When monolayer SnS on HfN(100) is calculated with r2SCAN+rVV10 (remark: the sheet didn't stay whole), the rigid work of separation is 2.07 J m⁻², the monolayer–substrate separation is 2.95 Å, the contact work function is 2.29 eV and the vacuum level shift on adding the 2D layer is 1.61 eV.
When SrAu2F8 (I422, tetragonal) is calculated with r2SCAN, the largest electro-optic tensor element rij is 0.62 pm/V, the largest EO figure of merit n³r is 2.34 pm/V and the maximum n³r/ε with ε along the applied field is 0.56 pm/V.
When C4Cl6 (C2/m, monoclinic) is calculated with r2SCAN+D3(BJ), the volumetric mass density is 1.699 g/cc, the average nearest-neighbour interatomic distance is 1.600 Å, the c is 5.681 Å and the mean radius of the first coordination shell around the chlorine site is 1.786 Å.
We ran r2SCAN on LaPdCuP2 (I-4m2, tetragonal) and found that its reflectivity (450 nm) is 49 %, its reflectivity (550 nm) is 47 %, its reflectivity (633 nm) is 45 % and its reflectivity (650 nm) is 46 %.
We ran r2SCAN+U on spiroffite-type Co2Te3O8 (remark: without LO-TO splitting) and found that its ω_max(Γ) is 748 cm^-1. Experiment gives it a highest zone-centre phonon of 756 cm⁻¹ (powder, Raman in a diamond anvil cell).
When Ac2SeSBr2 (P-4m2, tetragonal) (+0.5% (001) biaxial strain) is calculated with PBEsol, the softest optical mode frequency at q = 0 (negative if unstable) is 53.72 cm^-1, the ⟨ε∞⟩ is 5.197, the long-wavelength index of refraction (isotropic average) is 2.280 and the birefringence (ne − no) is -0.116.
We ran r2SCAN+rVV10 on La4Bi3 (I-43d) and found that its average Bader volume of La is 26.8 Å^3 and its average Bader volume of Bi is 44.2 Å^3.
We ran r2SCAN+rVV10 on I-42m Zr3GeO8(101) on P63/mmc Ti(0001) (remark: an idealized interface; this method failed its lab check) and found that its high-frequency (clamped-ion) inverse interface capacitance is -3.5 m²/F and its EOT increase with ions held fixed is -1.2 Å.